compound  space group  expt.  method  result
BaPd3In2  Cmcm  -  DFT-r2SCAN  energy above hull 59 meV/atom; cohesive energy 3.84 eV/atom; states at Fermi level 0.32 per eV per atom; unenhanced Sommerfeld coefficient 4.56 mJ/(mol K²); density 8.11 g/cm³
YMg<sub>2</sub>Zn<sub>9</sub>  R-3m  -  DFT-r2SCAN  energy above hull 11 meV/atom; cohesive energy 1.98 eV/atom; states at Fermi level 0.34 per eV per atom; unenhanced Sommerfeld coefficient 9.7 mJ/(mol K²); density 6.17 g/cm³
D022 HfGa<sub>3</sub>  -  formation enthalpy -169.6 kJ/mol (298 K, direct synthesis calorimetry)  DFT-r2SCAN  energy above hull 0.0 meV/atom; cohesive energy 4.13 eV/atom; states at Fermi level 0.24 per eV per atom; unenhanced Sommerfeld coefficient 2.24 mJ/(mol K²); density 9.59 g/cm³; formation energy with spin-orbit coupling -0.412 eV/atom
VMn<sub>4</sub>Co<sub>10</sub>Si<sub>5</sub>  R-3m  -  DFT-r2SCAN  energy above hull 0.0 meV/atom; cohesive energy 4.90 eV/atom; states at Fermi level 0.26 per eV per atom; unenhanced Sommerfeld coefficient 12.0 mJ/(mol K²); density 7.57 g/cm³
Pd<sub>3</sub>Au<sub>2</sub>In<sub>3</sub>  P6<sub>3</sub>/mcm  -  DFT-r2SCAN  energy above hull 86 meV/atom; cohesive energy 3.66 eV/atom; states at Fermi level 0.41 per eV per atom; unenhanced Sommerfeld coefficient 7.68 mJ/(mol K²); density 11.7 g/cm³; formation energy with spin-orbit coupling -0.368 eV/atom
CaLaY<sub>2</sub>  R-3m  -  DFT-r2SCAN  energy above hull 84 meV/atom; cohesive energy 3.48 eV/atom; states at Fermi level 1.31 per eV per atom; unenhanced Sommerfeld coefficient 12.36 mJ/(mol K²); density 4.09 g/cm³
Ca<sub>3</sub>Ir<sub>4</sub>Si<sub>4</sub>  Immm  -  DFT-r2SCAN  energy above hull 75 meV/atom; cohesive energy 5.75 eV/atom; states at Fermi level 0.36 per eV per atom; unenhanced Sommerfeld coefficient 9.3 mJ/(mol K²); density 8.17 g/cm³; formation energy with spin-orbit coupling -0.875 eV/atom
SrYAu2Ga2  P-3m1  -  DFT-r2SCAN  energy above hull 0.0 meV/atom; cohesive energy 3.90 eV/atom; states at Fermi level 0.47 per eV per atom; unenhanced Sommerfeld coefficient 6.66 mJ/(mol K²); density 8.57 g/cm³; formation energy with spin-orbit coupling -0.849 eV/atom